DFT results

Formula	Space group	Case	experiment	Method	Remark	Result
brownmillerite FeCoCa<sub>2</sub>O<sub>5</sub>	Pnma, no. 62	-	FeCoCa2O5 (Pbcm): volume = 12.24 Å³/atom (293 K, diffraction)	r2SCAN+U	-	V/N 12.3 Å³ per atom
fluorite-type Ga<sub>2</sub>Au	-	uniaxially strained by +2.4% along [001], zero transverse strain	-	CHGNet 0.3.0 (machine-learned potential)	without LO-TO splitting	ω<sub>max</sub>(Γ) 62 cm⁻¹
(SCl2)(POCl3)	P21/m	-	-	r2SCAN+rVV10	-	V/N 25.2 Å³ per atom
orthorhombic InPd<sub>3</sub>	Pmma, no. 51	-	-	PBEsol	-	lowest principal resistivity ρ<sub>min</sub> at 300 K (phonon scattering only) 6.60 μΩ-cm; ρ<sub>max</sub>/ρ<sub>min</sub> over crystal directions 1.16; phonon contribution to the electrical resistivity at 77 K (Ziman formula) 1.26 μΩ-cm; temperature coefficient of the phonon-limited resistivity at 300 K 0.353 % per K; Drude relaxation time at 300 K 28.7 fs; PBEsol plasma energy 4.92 eV
cubic BaKSb<sub>2</sub>O<sub>6</sub>	Fm-3m, no. 225	-	-	r2SCAN	-	V/N 13.9 Å³ per atom
CdO	Fm-3m	-	a = 4.695 Å (298 K), density = 8.15 g/cm³ (293 K, crystalline)	PBEsol	-	unit-cell parameter a 4.707 Å; density 8.179 g/cm3; mean nearest-neighbor separation 2.353 Å; Cd–neighbour distance averaged over the 6 closest atoms 2.353 Å
tetragonal Ga<sub>3</sub>InP<sub>4</sub>	P-4m2, no. 115	-	-	PBEsol	-	Debye temperature derived from elastic moduli 388.2 K
monoclinic TiHfS<sub>2</sub>Se<sub>2</sub>	P2/m, no. 10	ultrathin sheet, layer number N = 1	-	rVV10	-	cleaving energy 0.40 J/m^2